DFT (r2SCAN) run on Sc3Pt4In (space group R-3m) finished: hyperbolic bandwidth = 0.00 eV, mean imaginary part of the interband dielectric function from 800 to 2500 nm = 38
r2SCAN+U run on AlIn2FeO6 (space group R3) finished: gravimetric heat capacity at constant volume (298 K) = 0.460 J/g·K
hybrid DFT (HSE06) run on calciotantite (Ta4CaO11) finished: calculated minimum direct energy gap = 5.22 eV; vs experiment: band gap 4.5 eV (optical transmission)
DFT (r2SCAN) run on Sr5VN5 (space group Pbcm) finished: convex hull distance ΔE_hull = 0.0 meV/atom, cohesive energy E_c = 4.50 eV per atom, volumetric mass density = 4.66 g/cm^3
DFT (r2SCAN) run on Cu2AgPS4 (space group Pmn2_1) finished: mean force-constant self-term for Ag = 47 N/m, mean force-constant self-term for Cu = 63 N/m, mean force-constant self-term for P = 298 N/m, mean force-constant self-term for S = 158 N/m
DFT (r2SCAN) run on Ti3PdN (space group Cmcm) finished: number of electrons in occupied 3d states per Ti atom = 2.7, centroid of the occupied Ti 3d PDOS (E_F = 0) = -2.08 eV, number of electrons in occupied 4d states per Pd atom = 9.2, centroid of the occupied Pd 4d PDOS (E_F = 0) = -3.99 eV, number of electrons in occupied 2p states per N atom = 4.2, centroid of the occupied N 2p PDOS (E_F = 0) = -5.37 eV
DFT (r2SCAN) run on TaO2 (space group P-3c1), nonmagnetic calculation finished: volumetric mass density = 9.68 g/cm^3, cohesive energy E_c = 7.39 eV per atom; vs experiment: TaO2 (tetragonal, P42/mnm): density 10 g/cm³ (298 K)
DFT (r2SCAN) run on Al2GaRhSc3Ge2 (space group Amm2) finished: phonon energy at which the cumulative resistivity at 77 K reaches 50% of its total = 19 meV
DFT (r2SCAN) run on La2Pt6Si (space group P-3m1) finished: ρλ along the worst axis = 26.0 ×10⁻¹⁶ Ω m²
DFT (r2SCAN) run on Sc4Te4Se (space group C2/m) finished: magnetic moment = 0.00 μ_B/atom
DFT (r2SCAN) run on ordered Ir2ZnSn0.5Ge0.5 (space group P4/mmm) finished: closest Ir–Ge contact distance = 2.60 angstrom, closest Ir–Zn contact distance = 2.60 angstrom, closest Ir–Sn contact distance = 2.75 angstrom
r2SCAN+U run on Ga4FeMgO8 (space group Cm) finished: elastic stiffness C11 = 320 GPa, elastic stiffness C12 = 137 GPa, elastic stiffness C13 = 120 GPa, elastic stiffness C22 = 319 GPa, elastic stiffness C23 = 115 GPa, elastic stiffness C33 = 315 GPa